Calculated properties

perovskite CaZrS3 (Pnma), Eu on Ca's site
functional: r2SCAN with HSE06 band edges
remark: Its formation energy is below zero at every Fermi level, so either the crystal takes up this defect in bulk, or a competing phase that would limit it isn't listed
transition level above valence band (+1/0): 0.82 eV
transition level below conduction band (+1/0): 1.21 eV

tetragonal Sc₅Mg₂Ir₂In intermetallic (P4/mbm), 193Ir Mössbauer spectrum
functional: r2SCAN
isomer shift against Ir metal (Ir): 2.88 mm/s

rhombohedral HgZnSeS (R3m), temperature: 300 K
functional: r2SCAN+rVV10
frequency below which heat is carried (50%): 63 cm-1
frequency below which heat is carried (90%): 109 cm-1

NbPd14Ag (P4/mmm)
functional: r2SCAN
colour CIELAB (L*): 86
colour CIELAB (a*): -1
colour CIELAB (b*): 5
colour CIELAB (C*): 5

RbK2ZrF7 (Cm)
functional: r2SCAN
electrons per atom (filled shells, Rb 4p): 6.0
band centre from the valence band top (filled shells, Rb 4p): -6.91 eV
electrons per atom (filled shells, K 3p): 6.0
band centre from the valence band top (filled shells, K 3p): -9.35 eV
electrons per atom (filled shells, Zr 4d): 1.5
band centre from the valence band top (filled shells, Zr 4d): -2.31 eV

diaspore (AlO(OH)) (Pnma), electrons
functional: r2SCAN + SOC
highest power factor over relaxation time (600 K): 7.4 ×10¹⁰ W/(m K² s)
highest power factor over relaxation time (900 K): 13 ×10¹⁰ W/(m K² s)

monoclinic Y₄SiSbSe₂ (P2/m)
functional: r2SCAN+rVV10
colour CIELAB (L*): 65
colour CIELAB (a*): 1
colour CIELAB (b*): 2
colour CIELAB (C*): 2

hexagonal Y₃Ir₂AuIn₃ intermetallic (P6̄2m)
functional: r2SCAN
phonon-limited resistivity at 300 K: 43.0 μΩ cm

tetragonal cesium lithium silver chloride (Cs₂LiAgCl₄) (P4mm)
functional: r2SCAN+rVV10
field gradient Vzz (Li): -0.03 ×10²¹ V/m²
field gradient's asymmetry (Li): 0.00
quadrupole coupling size (Li): 0.029 MHz
highest NQR line (Li): 0.014 MHz
field gradient Vzz (Ag): -2.20 ×10²¹ V/m²
field gradient's asymmetry (Ag): 0.00

triclinic Ge₅Si₇C₄ (P1)
functional: HSE06
density of states within about 0.4 eV of the Fermi level: 0.058 states/eV per atom

hexagonal strontium beryllium oxide (SrBe₃O₄) (P6̄2c), hole carriers
functional: HSE06 + SOC
highest power factor over relaxation time (300 K): 16 ×10¹⁰ W/(m K² s)
highest power factor over relaxation time (600 K): 34 ×10¹⁰ W/(m K² s)

orthorhombic SrMg₂Pt intermetallic (Cmcm)
functional: LAK
remark: doubtful: the k-mesh, or the interpolation on it, may be too coarse
density of states within about 0.2 eV of the Fermi level: 0.558 states/eV per atom

CaPtP2 (P2/m)
functional: r2SCAN
colour CIELAB (L*): 70
colour CIELAB (a*): 1
colour CIELAB (b*): 1
colour CIELAB (C*): 1

tetragonal AlB₄N₅ (I4̄m2)
functional: PBEsol
lowest optical phonon at the zone centre (negative if imaginary): 243.5 cm⁻¹

trigonal barium niobium oxide (Ba₄Nb₂O₉) (P3̄c1)
functional: r2SCAN
volume: 17.3 Å³ per atom

orthorhombic cerium magnesium nitride (CeMgN₂) (Pnma)
functional: r2SCAN
energy above hull: 0.0 meV/atom
cohesive energy: 5.14 eV/atom
density: 6.10 g/cm³

tetragonal Mg₄Pd₅Au intermetallic (P4/mmm)
functional: r2SCAN
interband ε2 (3 eV): 7.7
interband ε2 (5 eV): 4.2

tetragonal calcium tin hafnium oxide (Ca₃SnHf₂O₉) (P4/mmm), external pressure of 1.5 GPa
functional: r2SCAN
volume: 13.2 Å³ per atom

monoclinic SO₃ (P2₁/c)
functional: r2SCAN+D3(BJ)
lattice constant b: 4.046 Å
density: 2.561 g/cm³
mean distance to the nearest neighbour: 1.463 Å
β of the conventional cell: 109.8 °
observed: a = 6.2, b = 4.06, c = 9.31 Å (X-ray diffraction, on the paper's own axes), density 2.42 g/cm³ (asbestos-like form)

tetragonal Y₅Ir₄Ag intermetallic (P4/mmm)
functional: r2SCAN
magnetic moment: 0.00 μB per atom

monoclinic Sr₇Ga₁₆CrTe₁₆Se₁₆ (P2)
functional: r2SCAN
density: 4.95 g/cm³
energy above competing phases: 41 meV/atom
cohesive energy: 3.44 eV/atom

trigonal TeO₃ (P3̄1c)
functional: r2SCAN+rVV10
shear modulus: 119 GPa
Young's modulus: 281 GPa

LiAgSc2Se4 (P2/m)
functional: r2SCAN
nearest neighbours (Sc–Se): 2.71 Å
nearest neighbours (Li–Se): 2.83 Å
nearest neighbours (Ag–Se): 2.85 Å

Au2Ga on Si(001)
functional: r2SCAN
interface energy: 0.55 J/m²

cubic nickel palladium sulfide (Ni₈PdS₈) (Fm3̄m)
functional: r2SCAN
states at the Fermi level per eV per atom of its element (Ni 3d): 1.11
states at the Fermi level per eV per atom of its element (Pd 4d): 0.61
states at the Fermi level per eV per atom of its element (S 3p): 0.63

Ag2TeO4 (C2/m), at 600 K
functional: r2SCAN
cubic forces at classical thermal displacements percent of harmonic: 25
four phonon percent of heat carrying phonons scattering: 23
tunnelling percent of conductivity: 14

monoclinic potassium thulium fluoride (K₃TmF₆) (P2₁/c)
functional: r2SCAN
distance to the next valence band: 0.00 eV

tetragonal CaY₂Sn₉ intermetallic (P4/mmm)
functional: r2SCAN
unscreened plasma energy of free electrons: 6.54 eV
least unscreened plasma energy over polarisations: 6.44 eV
lowest plasmon: 13.66 eV
plasmonic quality −ε1/ε2 at 633 nm: 0.97
sunlight absorbed by an opaque piece: 22 %
daylight through a 10 nm film: 17 %

orthorhombic AuAlSSe (I2₁2₁2₁)
functional: HSE06
calculated smallest direct gap: 1.655 eV

trigonal Mn₂NiPt₉ intermetallic (P3̄m1), +0.8% biaxial strain parallel to (0001)
functional: HSE06
remark: doubtful
volume: 15.0 Å³ per atom

rhombohedral HfNb₄CN₄ (R3m)
functional: MACE-MPA-0 (machine-learned potential)
formation energy: -1.06 eV per atom

YZnIn5 (P4/mmm)
functional: optB88-vdW
density of states within about 0.2 eV of the Fermi level: 0.418 states/eV per atom